DFT results

Compound; Space group; Case; experiment; Functional; Sommerfeld parameter γ [mJ/(mol K²)]
L12 TiAl3; Pm-3m; -2% uniaxial strain along [110]; -; PBEsol+DMFT; 5.880
Pt₂Ni; I4/mmm; -; -; PBEsol+DMFT; 16.680
ScRu₂P₂; I4/mmm; -; -; PBEsol+DMFT; 4.390
Nb4W3; R-3m; -; -; PBEsol+DMFT; 14.490
vanadium dioxide(R) (VO2); -; strained +1.5% in shear between [110] and [001]; -; PBEsol+DMFT; 20.922
Ta₂VFe₂Co; C2/m; -; -; PBEsol+DMFT; 31.614
V₄N; Pm3̄m; constrained to the Mn₄N lattice; -; PBEsol+DMFT; 14.910
RuIr₄; I4/m; -; -; PBEsol+DMFT; 11.125
TiAuAl; P63/mmc; (11-20) surface, 4.4 Å film; -; PBEsol+DMFT; 13.068
Mn₃P; Cmcm; -1.6% uniaxial strain parallel to [010]; unstrained Mn3P (I-4): Sommerfeld coefficient 104 mJ/(mol K²); PBEsol+DMFT; 52.36
VSTe; R3̄m; -; -; PBEsol+DMFT; 19.536
Pd6NiBi; P4/mmm; +2% uniaxial strain along [001]; -; PBEsol+DMFT; 27.944